Experimental results

Measurements on C5H5O5NS (P212121, Z = 4, 293 K, diffraction) yield a unit cell volume of 716.3 Å³.
Measurements on NdAlGe (tetragonal LaPtSi type, I41md, 12 atoms per cell, 173 K, single crystal x-ray diffraction) yield a unit cell volume of 262 Å³.
Measurements on Fe2As (P4/nmm, Z = 2, diffraction) yield a unit cell volume of 78.58 Å³.
Measurements on Pu3Pd4 (R-3, hexagonal axes, Z = 6, diffraction) yield a unit cell volume of 885.8 Å³.
Measurements on NdClO (P4/nmm, Z = 2) yield a unit cell volume of 109.9 Å³.
By experiment, one obtains for Na3BS3 (C2/c, 28 atoms per cell, diffraction) a unit cell volume of 585.3 Å³.
Measurements on HfTe2 (1T, P-3m1, 3 atoms per cell) yield a unit cell volume of 90.4 Å³.
Measurements on NiH8C2S2N6 (P21/c, 38 atoms per cell, 293 K, diffraction) yield a unit cell volume of 393.2 Å³.
Measurements on ZrMnSi2 (Immm, 48 atoms per cell, diffraction) yield a unit cell volume of 706.4 Å³.
By experiment, one obtains for SrBPO5 (P3221, Z = 3, diffraction) a unit cell volume of 282 Å³.
By experiment, one obtains for EuIn4Cu (Cmcm, 24 atoms per cell, diffraction) a unit cell volume of 561 Å³.
By experiment, one obtains for DyRh4B4 (CeCo4B4 type, P42/nmc, Z = 2) a unit cell volume of 207.9 Å³.